Calculated properties

- NaAuSnSe2 (sodium gold tin selenide) in P2/c, monoclinic: PBEsol lowest zone-center optical phonon frequency (negative if imaginary) 39.35 1/cm
- Fr3Mn2Cl7 (francium manganese chloride) in I4/mmm, tetragonal: r2SCAN+U+rVV10 average Bader volume per Fr atom 40.3 Å^3, average Bader volume per Mn atom 11.5 Å^3, average Bader volume per Cl atom 30.2 Å^3
- bismuthinite (Bi2S3) in Pnma: HSE06+D3(BJ) calculated band gap 2.03 eV [measured: band gap 1.3 eV (orthorhombic)]
- SrRuZn in P-6m2: r²SCAN (remark: doubtful) direction-averaged ωp 3.569 eV, ħω_p,ab 3.555 eV
- ilmenite-type NbLiO3 in R-3, rhombohedral: r²SCAN lattice vibrational free energy at 50 K 69 meV atom⁻¹, lattice vibrational free energy at 100 K 67 meV atom⁻¹, lattice vibrational free energy at 200 K 59 meV atom⁻¹, lattice vibrational free energy at 298 K 44 meV atom⁻¹, lattice vibrational free energy at 600 K -39 meV atom⁻¹, lattice vibrational free energy at 1000 K -204 meV atom⁻¹
- Ba3Al2MoO8 (barium aluminum molybdenum oxide) in P-3m1, trigonal: r2SCAN+U number of electrons in occupied 5p states per Ba atom 5.9, occupied Ba 5p band center relative to the valence band maximum -11.54 eV, number of electrons in occupied 3p states per Al atom 0.8, occupied Al 3p band center relative to the valence band maximum -3.86 eV, number of electrons in occupied 4d states per Mo atom 3.8, occupied Mo 4d band center relative to the valence band maximum -3.83 eV
- Au2AgNiIn2 intermetallic in C2, monoclinic, +1% biaxial strain in the (010) plane: r²SCAN lowest zone-center optical phonon frequency (negative if imaginary) 33.07 1/cm
- Y2MnPt3Si4 (yttrium manganese platinum silicide) in P-4m2, tetragonal: r²SCAN density of states at the Fermi level with spin-orbit coupling 0.27 per eV per atom, cohesive energy with SOC 5.61 eV per atom
- Nb7Mo5 in Cmmm: r2SCAN, from the optical spectrum plasma frequency of the conduction electrons 7.42 eV
- HgSrGeS4 in Ama2, orthorhombic: r2SCAN+rVV10 effective mass of electrons 0.78 m0
- C16H12AgClN2O4S in P-1, triclinic: r2SCAN+rVV10 Vzz at the Ag nucleus 13.5 ×10²¹ V/m², η of the EFG at Ag 0.44, Vzz at the S nucleus -21.6 ×10²¹ V/m², η of the EFG at S 0.63, absolute value of the nuclear quadrupole coupling constant of sulfur 36.2 MHz, highest S NQR frequency 19.3 MHz
- MoGa3 intermetallic in C2/m, monoclinic: r²SCAN CIELAB lightness 77, CIE a* 0.00, CIELAB b* -1, chroma C* 1
- Ir2CrAl intermetallic in P4/mmm, tetragonal: r²SCAN density of states at the Fermi level with spin-orbit coupling 0.33 per eV per atom, cohesive energy with SOC 5.57 eV per atom
- ordered In0.375Al0.625P0.125As0.875 in Pm, monoclinic: SCAN+rVV10 absorption edge at α = 10 μm⁻¹ 2.499 eV, power reflection coefficient at 589 nm 32.39 %, refractive index at a wavelength of 589 nm 3.630, extinction coefficient κ (λ = 589 nm) 0.197, refractive index at a wavelength of 193 nm 1.349, extinction coefficient κ (λ = 193 nm) 2.585
- LaAg3In2 intermetallic in C2/m, monoclinic: r²SCAN Vzz at the La nucleus -3.38 ×10²¹ V/m², η of the EFG at La 0.74, absolute value of the nuclear quadrupole coupling constant of lanthanum 16.8 MHz, highest La NQR frequency 3.40 MHz
- WRh2Zn2 intermetallic in Cmmm, orthorhombic: r²SCAN plasma frequency ωp 5.64 eV, r.m.s. Fermi speed 6.44 ×10⁵ m/s, ρ0 × λ 10.4 ×10⁻¹⁶ Ω m², lowest free-carrier plasma energy 5.12 eV, ωp,max 6.05 eV, ρλ product along the best axis 8.93 ×10⁻¹⁶ Ω m²